Calculated properties

r²SCAN+rVV10 gives KSrTaO4 (P4/nmm, #129) a calculated Eg (direct) of 2.84 eV.
r²SCAN predicts that BaNi2Ge (P6_3/mmc, #194) has a mass density of 6.62 g/cm3, an energy relative to the most stable decomposition products of 40 meV atom⁻¹, an energy of cohesion of 4.18 eV per atom and a total DOS at the Fermi energy of 0.72 per eV per atom.
r²SCAN gives KZr2Ge2Te2 (I4/mmm, #139) a formation energy per atom of -0.95 eV per atom.
PBEsol, with the gap widened to HSE06's predicts that dolomite-type CaSn(BO3)2 (carriers: electrons) has an ε∞ (scissor-corrected to the HSE06 gap) of 3.0 and a static dielectric constant with the band gap corrected to the HSE06 value of 9.0.
r²SCAN+rVV10 gives Ca2Cu3O4Br2 (I4/mmm, #139) a formation energy per atom of -1.65 eV per atom.
PBEsol gives ScAl3 (Pm-3m, #221) (fixed ScPt3 cell) a calculated VBM–CBM gap of 0.00 eV.
r²SCAN predicts that BaHgBO3 (C2/m, #12) has a magnetic moment of 0.00 Bohr magnetons per atom.
r²SCAN predicts that CsNaSi2 (C2/c, #15) has a mass density of 2.61 g/cm3, an energy relative to the most stable decomposition products of 7 meV atom⁻¹ and an energy of cohesion of 2.89 eV per atom.
r²SCAN gives CsCuF3 (Cmcm, #63) a volume of 17.8 A^3/atom.
PBEsol predicts that ZrHfN2 (R-3m, #166) (fixed ZrTiN2 cell) has a Debye temperature from elastic wave velocities of 634.8 K.
PBEsol gives half-Heusler TiCoSb (F-43m, #216) a softest optical mode frequency at q = 0 (negative if unstable) of 238.3 cm^-1, an average κL at room temperature of 24.73 W m-1 K-1 and a Tr(κL)/3 at room temperature with zero isotopic mass variance of 25.31 W m-1 K-1. Experiment gives it a thermal conductivity of 24 W/(m K) (polycrystal, 300 K, measured total).
PBE force theorem gives Co5NiPt2 (P4/mmm, #123) (transition: Curie) a Curie–Weiss temperature from the magnetic force theorem of 1360 K, a spin-wave bandwidth (magnetic force theorem) of 557 meV and a Dsw (magnetic force theorem) of 674 meV Å².
PBEsol gives MgHgS2 (P-4m2, #115) an electron effective mass of 0.14 mₑ.
HSE06 gives Li6O(O2)2 (P31m, #157) a calculated VBM–CBM gap of 4.53 eV.
r²SCAN+U predicts that Rb2Fe2O5 (P4/nmm) has a volume of 16.2 A^3/atom.
r²SCAN predicts that LiBaIn4 (Pmma) has a mass density of 6.04 g/cm3, an energy relative to the most stable decomposition products of 113 meV atom⁻¹, an energy of cohesion of 2.59 eV per atom and a total DOS at the Fermi energy of 0.35 per eV per atom.